{"formula": "FeGa2Se2S2", "sg": "C2", "xc": "r2SCAN", "volume [Å³/atom]": 22.8}
{"formula": "Sr4Ir4AlGaSi2", "sg": "No. 107", "xc": "r²SCAN-L", "volume [Å³/atom]": 23.4}
{"formula": "SrCaBiTaO6", "sg": "No. 146", "xc": "r2SCAN", "volume [Å³/atom]": 14.5}
{"formula": "Ce3GeO8", "sg": "No. 121", "xc": "r2SCAN", "volume [Å³/atom]": 13.1}
{"formula": "KTcO4", "sg": "No. 60", "xc": "r²SCAN+rVV10", "volume [Å³/atom]": 17.0, "observed": "KTcO4 (I41/a): volume = 16.99 Å³/atom (diffraction)"}
{"formula": "BaO3", "sg": "No. 41", "case": "P = 5 GPa", "xc": "PBEsol", "volume [Å³/atom]": 15.1}
{"formula": "Ti2GaGe3", "sg": "Amm2", "xc": "r²SCAN+SOC", "volume [Å³/atom]": 15.9}
{"formula": "Ta5W2", "sg": "No. 166", "xc": "r²SCAN+D3(BJ)-ATM", "volume [Å³/atom]": 17.2}